{"formula": "tetragonal SrCaCl4F16", "sg": "P422, tetragonal", "xc": "r2SCAN+rVV10", "modulus of rigidity [GPa]": 15, "Young's modulus E [GPa]": 36}
{"formula": "orthorhombic Sc3Pd4Ge2Si2", "sg": "Immm, orthorhombic", "xc": "r²SCAN", "modulus of rigidity [GPa]": 72.9, "Young's modulus E [GPa]": 186, "Poisson ratio": 0.28, "mass per unit volume [g/cm³]": 6.95, "bulk modulus of elasticity [GPa]": 141, "universal anisotropy factor AU": 0.09}
{"formula": "monoclinic Ba2CrO4", "sg": "P21/c, monoclinic", "xc": "r2SCAN+U", "modulus of rigidity [GPa]": 29.3, "Young's modulus E [GPa]": 76.7, "Poisson ratio": 0.31, "mass per unit volume [g/cm³]": 5.44, "bulk modulus of elasticity [GPa]": 61.7, "universal anisotropy factor AU": 1.3}
{"formula": "orthorhombic LaRu2Si", "sg": "Cmcm, orthorhombic", "xc": "r²SCAN", "modulus of rigidity [GPa]": 51, "Young's modulus E [GPa]": 136}
{"formula": "VO2", "sg": "P-1", "observed": "VO2 (P21/c): density = 4.65 g/cm³ (specific gravity); VO2 (monoclinic M1, P21/c): bulk modulus = 194 GPa (single crystal, 300 K, single-crystal XRD equation of state)", "xc": "r2SCAN+U", "modulus of rigidity [GPa]": 52.0, "Young's modulus E [GPa]": 132, "Poisson ratio": 0.27, "mass per unit volume [g/cm³]": 3.91, "bulk modulus of elasticity [GPa]": 87.9, "universal anisotropy factor AU": 0.66}
{"formula": "monoclinic Zr2TiSnO8", "sg": "P2, monoclinic", "xc": "r²SCAN", "modulus of rigidity [GPa]": 75, "Young's modulus E [GPa]": 199}
{"formula": "tetragonal SrZn2Al2", "sg": "I4/mmm, tetragonal", "xc": "r²SCAN", "modulus of rigidity [GPa]": 30.5, "Young's modulus E [GPa]": 77.7, "Poisson ratio": 0.27, "mass per unit volume [g/cm³]": 4.30, "bulk modulus of elasticity [GPa]": 57.1, "universal anisotropy factor AU": 0.32}
{"formula": "monoclinic Ga2Al2Hf3Sn2O16", "sg": "C2/m, monoclinic", "xc": "r²SCAN", "modulus of rigidity [GPa]": 84, "Young's modulus E [GPa]": 218}
{"formula": "monoclinic Ca4AsBr5", "sg": "C2/m, monoclinic", "xc": "r2SCAN+rVV10", "modulus of rigidity [GPa]": 15.6, "Young's modulus E [GPa]": 38.8, "Poisson ratio": 0.25, "mass per unit volume [g/cm³]": 3.45, "bulk modulus of elasticity [GPa]": 24.7, "universal anisotropy factor AU": 1.0}
{"formula": "rhombohedral ordered CdTe0.25S0.75", "sg": "R3m, rhombohedral", "xc": "r²SCAN", "modulus of rigidity [GPa]": 16, "Young's modulus E [GPa]": 44}
{"formula": "Hg2Mn2SF6", "sg": "Fd-3m", "xc": "r2SCAN+U", "modulus of rigidity [GPa]": 24.3, "Young's modulus E [GPa]": 66.9, "Poisson ratio": 0.38, "mass per unit volume [g/cm³]": 6.54, "bulk modulus of elasticity [GPa]": 89.6, "universal anisotropy factor AU": 0.03}
{"formula": "trigonal HfTi2TaN4", "sg": "P-3m1, trigonal", "xc": "r²SCAN", "modulus of rigidity [GPa]": 197, "Young's modulus E [GPa]": 486}
{"formula": "HoAl3", "sg": "Pm-3m", "observed": "density = 5.324 g/cm³ (cubic, X-ray density)", "xc": "r²SCAN", "modulus of rigidity [GPa]": 72.6, "Young's modulus E [GPa]": 170, "Poisson ratio": 0.17, "mass per unit volume [g/cm³]": 5.44, "bulk modulus of elasticity [GPa]": 85.4, "universal anisotropy factor AU": 0.00}
{"formula": "triclinic SnSb2Se5", "sg": "P1, triclinic", "xc": "r2SCAN+rVV10", "modulus of rigidity [GPa]": 5.7, "Young's modulus E [GPa]": 14.8, "Poisson ratio": 0.30, "mass per unit volume [g/cm³]": 4.73, "bulk modulus of elasticity [GPa]": 10.6, "universal anisotropy factor AU": 5.7}
{"formula": "LaMgSn6", "sg": "P4/mmm", "xc": "r²SCAN", "modulus of rigidity [GPa]": 20.9, "Young's modulus E [GPa]": 55.8, "Poisson ratio": 0.33, "mass per unit volume [g/cm³]": 6.85, "bulk modulus of elasticity [GPa]": 55.8, "universal anisotropy factor AU": 0.29}
{"formula": "rhombohedral ZnIn3AsSe4", "sg": "R3m, rhombohedral", "xc": "r2SCAN+rVV10", "modulus of rigidity [GPa]": 17, "Young's modulus E [GPa]": 43}
{"formula": "monoclinic CsRbSc6Hf4N12", "sg": "P2/m, monoclinic", "xc": "GGA-PBEsol", "modulus of rigidity [GPa]": 106, "Young's modulus E [GPa]": 262}
{"formula": "tetragonal MgIr2Sn", "sg": "P4/mmm, tetragonal", "xc": "r²SCAN", "modulus of rigidity [GPa]": 77.9, "Young's modulus E [GPa]": 206, "Poisson ratio": 0.32, "mass per unit volume [g/cm³]": 13.9, "bulk modulus of elasticity [GPa]": 191, "universal anisotropy factor AU": 1.5}
{"formula": "Nb3V(PO4)6", "sg": "P1", "xc": "r2SCAN+U", "modulus of rigidity [GPa]": 41.7, "Young's modulus E [GPa]": 105, "Poisson ratio": 0.26, "mass per unit volume [g/cm³]": 3.11, "bulk modulus of elasticity [GPa]": 66.6, "universal anisotropy factor AU": 1.6}
{"formula": "rhombohedral Sc3AlO6", "sg": "R-3, rhombohedral", "xc": "r²SCAN", "modulus of rigidity [GPa]": 95.3, "Young's modulus E [GPa]": 246, "Poisson ratio": 0.29, "mass per unit volume [g/cm³]": 3.90, "bulk modulus of elasticity [GPa]": 193, "universal anisotropy factor AU": 0.30}
{"formula": "rhombohedral ScSbSe2", "sg": "R-3m, rhombohedral", "xc": "r2SCAN+rVV10", "modulus of rigidity [GPa]": 19, "Young's modulus E [GPa]": 51}
{"formula": "Cr23C6-type Fe23B6", "sg": "Fm-3m, cubic", "observed": "density = 7.38 g/cm³ (theoretical density)", "xc": "r²SCAN", "modulus of rigidity [GPa]": 90.9, "Young's modulus E [GPa]": 235, "Poisson ratio": 0.29, "mass per unit volume [g/cm³]": 7.39, "bulk modulus of elasticity [GPa]": 191, "universal anisotropy factor AU": 0.07}
{"formula": "Pb2MoO4", "sg": "P-4", "xc": "r²SCAN", "modulus of rigidity [GPa]": 33, "Young's modulus E [GPa]": 83}
{"formula": "ScNb3N3", "sg": "Pm-3m", "xc": "r²SCAN", "modulus of rigidity [GPa]": 165, "Young's modulus E [GPa]": 411}
{"formula": "ikunolite (Bi4S3)", "observed": "density = 7.97 g/cm³ (ikunolite, natural mineral, about 8% of S replaced by Se, X-ray cell)", "xc": "r2SCAN+rVV10", "modulus of rigidity [GPa]": 16.2, "Young's modulus E [GPa]": 42.3, "Poisson ratio": 0.31, "mass per unit volume [g/cm³]": 7.76, "bulk modulus of elasticity [GPa]": 30.8, "universal anisotropy factor AU": 3.2}
{"formula": "Y2TiIr3Si4", "sg": "P-4m2", "xc": "r²SCAN", "modulus of rigidity [GPa]": 42.2, "Young's modulus E [GPa]": 117, "Poisson ratio": 0.38, "mass per unit volume [g/cm³]": 8.90, "bulk modulus of elasticity [GPa]": 167, "universal anisotropy factor AU": 0.18}
{"formula": "hexagonal SrPt2Cu3", "sg": "P6/mmm, hexagonal", "xc": "r²SCAN", "modulus of rigidity [GPa]": 50.7, "Young's modulus E [GPa]": 134, "Poisson ratio": 0.32, "mass per unit volume [g/cm³]": 10.9, "bulk modulus of elasticity [GPa]": 120, "universal anisotropy factor AU": 0.27}
{"formula": "tetragonal ScFeGe", "sg": "I4/mmm, tetragonal", "xc": "r²SCAN", "modulus of rigidity [GPa]": 63.0, "Young's modulus E [GPa]": 158, "Poisson ratio": 0.25, "mass per unit volume [g/cm³]": 5.81, "bulk modulus of elasticity [GPa]": 105, "universal anisotropy factor AU": 1.0}
{"formula": "orthorhombic Ba3Sn2(BO3)3Br", "sg": "C2221, orthorhombic", "xc": "r2SCAN+rVV10", "modulus of rigidity [GPa]": 22, "Young's modulus E [GPa]": 57}
{"formula": "monoclinic La2NiSi2", "sg": "C2/m, monoclinic", "xc": "r²SCAN", "modulus of rigidity [GPa]": 40.1, "Young's modulus E [GPa]": 101, "Poisson ratio": 0.27, "mass per unit volume [g/cm³]": 5.81, "bulk modulus of elasticity [GPa]": 71.0, "universal anisotropy factor AU": 0.29}
{"formula": "tetragonal Y2Zn3Ga4Al", "sg": "P-4m2, tetragonal", "xc": "r²SCAN", "modulus of rigidity [GPa]": 51.6, "Young's modulus E [GPa]": 129, "Poisson ratio": 0.25, "mass per unit volume [g/cm³]": 6.23, "bulk modulus of elasticity [GPa]": 86.0, "universal anisotropy factor AU": 0.05}
{"formula": "orthorhombic Y3As2Se", "sg": "Immm, orthorhombic", "xc": "r²SCAN", "modulus of rigidity [GPa]": 56.3, "Young's modulus E [GPa]": 138, "Poisson ratio": 0.22, "mass per unit volume [g/cm³]": 5.62, "bulk modulus of elasticity [GPa]": 82.6, "universal anisotropy factor AU": 0.62}